HfTiPd<sub>4</sub>Zn<sub>2</sub> in P4/mmm by r²SCAN (remark: metallic, and in good metals electrons carry most of the heat) => B/G ratio 4.78, longitudinal wave speed c<sub>L</sub> 4.48 km s⁻¹, transverse acoustic velocity 1.81 km s⁻¹, Debye-averaged speed of sound 2.05 km s⁻¹, Θ<sub>D</sub> 246 K, minimum lattice thermal conductivity 0.73 W/(m·K)
LaY<sub>3</sub>V<sub>4</sub>O<sub>16</sub> in C222 by r²SCAN => convex hull distance ΔE<sub>hull</sub> 9 meV atom⁻¹, cohesive energy per atom 6.63 eV per atom, volumetric mass density 4.35 g/cm3
calcium orthosilicate (Ca<sub>2</sub>SiO<sub>4</sub>) in Fd-3m by r²SCAN => volume 12.1 Å^3/atom; vs observed: Ca2SiO4 (P21/c): volume 12.33 Å³/atom (diffraction)
Cs2NaP3O9 in R3 by DD-r2SCANH with spin-orbit coupling => lowest direct band-to-band transition energy minus band gap in DD-r2SCANH 0.18 eV